{"formula": "orthorhombic TiCoAs", "sg": "Pnma", "case": "dilute limit of Mn doping", "xc": "r2SCAN meta-GGA", "remark": "it replaces Ti", "dissolution energy at saturation [eV]": 0.41, "volume difference relative to the pure host [Å³ per solute atom]": 1.2, "solute magnetic moment [μB]": 3.7}
{"formula": "monoclinic Cu(HSeO3)2", "sg": "P21/c", "xc": "r2SCAN meta-GGA", "minimum H–O interatomic distance [angstrom]": 1.00, "minimum Se–O interatomic distance [angstrom]": 1.68, "minimum Cu–O interatomic distance [angstrom]": 1.94}
{"formula": "tetragonal ordered Sc0.75In0.25N", "sg": "P4/mmm", "case": "+0.5% strain applied along the [001] axis", "xc": "r2SCAN meta-GGA", "average lateral strain [%]": -0.124}
{"formula": "rhombohedral Ra4AsP3H4", "sg": "R3m", "xc": "r2SCAN meta-GGA", "crystal density [g/cc]": 5.387, "mean nearest-neighbor separation [angstrom]": 1.965, "a-axis lattice constant [angstrom]": 10.23, "unit-cell edge length c [angstrom]": 10.99, "average distance from As to the nearest atom [angstrom]": 1.539, "average distance from P to the nearest atom [angstrom]": 1.441}
{"formula": "tetragonal AgCuHgSnS4", "sg": "I-4", "case": "biaxially strained by +1.5% in the (100) plane", "xc": "DFT (PBEsol)", "V/N [Å^3/atom]": 22.5}
{"formula": "tetragonal SrMg2SnGe", "sg": "I4mm", "xc": "r2SCAN meta-GGA", "bulk elastic modulus [GPa]": 46}
{"formula": "cubic Cu9In4", "sg": "P-43m", "case": "under 7.5 GPa", "xc": "DFT-LDA", "computed electronic band gap [eV]": 0.00}
{"formula": "HoAu3", "sg": "Pmmn", "xc": "optB88-vdW", "V/N [Å^3/atom]": 19.9, "observed": "volume = 19.13 Å³/atom (diffraction)"}
{"formula": "GaSb0.5As0.5/AlAs heterojunction, pseudomorphic on In0.02Al0.98As(001)", "xc": "HSE06 + SOC", "conduction band offset of AlAs with respect to GaSb0.5As0.5 [eV]": -0.114, "valence band offset of GaSb0.5As0.5 with respect to AlAs [eV]": 1.23, "computed E_g(GaSb0.5As0.5) [eV]": 0.862, "computed E_g(AlAs) [eV]": 1.98}
{"formula": "BaCo2V2O8", "sg": "R-3", "xc": "r²SCAN+U shifted to the HSE06 gap", "direct absorption edge (α = 1 μm⁻¹) [eV]": 3.67, "computed energy difference ΔE (absorption onset minus band gap) [eV]": 0.10, "direct absorption edge (α = 10 μm⁻¹) [eV]": 4.06, "absorption coefficient at 589 nm from direct transitions [per μm]": 0.00, "η_max of an ideal 0.5 μm thick solar cell (direct transitions only) [%]": 0.6}
{"formula": "monoclinic Ta2Cr4Ge3C3", "sg": "C2/c", "xc": "r2SCAN meta-GGA", "minimum Cr–C interatomic distance [angstrom]": 2.04, "minimum Ta–C interatomic distance [angstrom]": 2.14, "minimum Cr–Ge interatomic distance [angstrom]": 2.58}
{"formula": "monoclinic SmTiO3Cl", "sg": "C2/m", "case": "p-type transport", "xc": "r²SCAN + SOC", "S (900 K, doping 1e+18 cm⁻³) [uV/K]": 865, "S (900 K, doping 1e+19 cm⁻³) [uV/K]": 666, "S (900 K, doping 1e+20 cm⁻³) [uV/K]": 468, "S (900 K, doping 1e+21 cm⁻³) [uV/K]": 269}
{"formula": "monoclinic AlIn5P4Sb2", "sg": "Cm", "xc": "r2SCAN meta-GGA", "directionally averaged hole effective mass (harmonic mean) [m_e]": 0.141}
{"formula": "orthorhombic CoMo3", "sg": "Immm", "case": "+0.5% strain applied along the [001] axis", "xc": "HISS", "computed electronic band gap [eV]": 0.00}
{"formula": "trigonal Co2Ga3", "sg": "P-3m1", "xc": "r2SCAN meta-GGA", "median-to-maximum ratio of the plasma frequencies along the three principal axes": 1, "flat-surface solar absorptance [%]": 47, "daylight transmittance at a film thickness of 10 nm [%]": 39, "−Re(ε)/Im(ε) at a wavelength of 555 nm": 0.00, "R(555 nm) [%]": 38, "reflectance difference between polarizations at 555 nm [points]": 3}
{"formula": "monoclinic BiRuSe", "sg": "P21/c", "case": "T = 300 K", "xc": "r2SCAN meta-GGA", "a-axis lattice thermal conductivity of a single 100 nm grain [W/mK]": 5.0, "κ_L along b in a single 100 nm grain [W/mK]": 5.3, "phonon thermal conductivity in the c direction inside one 100 nm grain [W/mK]": 5.2}
{"formula": "tetragonal CaNiSn2Ge", "sg": "I4mm", "xc": "HSE06 hybrid DFT", "heat of formation [eV atom⁻¹]": -0.39}
{"formula": "tetragonal Zr4MoZn3", "sg": "P4/mmm", "xc": "r2SCAN meta-GGA", "interband imaginary permittivity ε″ at 3 eV": 19, "interband imaginary permittivity ε″ at 5 eV": 8.1}
{"formula": "In2Al3N5", "sg": "R-3m", "xc": "r2SCAN meta-GGA", "V/N [Å^3/atom]": 10.0}
{"formula": "orthorhombic PdS2", "sg": "Pbca", "xc": "r²SCAN+D4", "heat of formation [eV atom⁻¹]": -0.37, "observed": "formation enthalpy = -81.2 kJ/mol, or -0.281 eV/atom (298 K)"}
{"formula": "orthorhombic GeSF2", "sg": "Pnna", "xc": "r²SCAN+rVV10", "unsigned quadrupole coupling constant (QCC) of S [MHz]": 35.2, "highest pure quadrupole resonance frequency of sulfur [MHz]": 18.0, "V_zz(F) [×10²¹ V/m²]": 16.7, "EFG asymmetry parameter η at the F site": 0.08}
{"formula": "ErSeI", "sg": "Pmmn", "xc": "HSE06 hybrid DFT", "remark": "4f levels left out", "computed minimum direct band gap [eV]": 3.06}
{"formula": "tetragonal MgNb2Co2", "sg": "P4/mbm", "xc": "r2SCAN meta-GGA", "Néel temperature [K]": 314, "magnetic ordering temperature in the mean-field approximation [K]": 410}
{"formula": "LaPdAl3", "sg": "I4mm", "xc": "r2SCAN meta-GGA", "lightness (L*)": 79, "CIELAB a*": 4, "b*": 2, "colour coordinate C* (CIELAB)": 4}